[PBE] cubic cesium sodium iron chloride: largest atomic moment = 3.87 μB, magnetisation = 0.00 T, lead of parallel spins over the best other order = -9 meV per magnetic atom [experiment: ordered moment = 3.4 μB (for Fe, 1.5 K, neutron powder diffraction)]
[r2SCAN] Fe3RuSi4 (R3): largest atomic moment = 1.55 μB, magnetisation = 0.51 T, size of the spin polarisation at Fermi level = 81 %, lead of parallel spins over the best other order = 8 meV per magnetic atom
[r2SCAN] Co7Al8 (P4/m) (remark: the magnetic order is undecided): largest atomic moment = 0.74 μB, magnetisation = 0.00 T, size of the spin polarisation at Fermi level = 0.0 %
[r2SCAN] GdPdP (Pnma): largest atomic moment = 7.02 μB, magnetisation = 1.48 T, size of the spin polarisation at Fermi level = 49 %, lead of parallel spins over the best other order = 2 meV per magnetic atom